Calculated properties

the strontium palladium phosphide SrPd2P2 (I4/mmm, No. 139) was studied in linear response in r2SCAN, where its λ_ep (r2SCAN) equals 0.52. Measurements on it find an electron–phonon coupling constant of 0.42 (single crystal, by McMillan's formula).
Cu5CdSn2Te4Se4 (P-42m, No. 111) was studied in linear response in r2SCAN, where its λ_ep (r2SCAN) equals 0.12.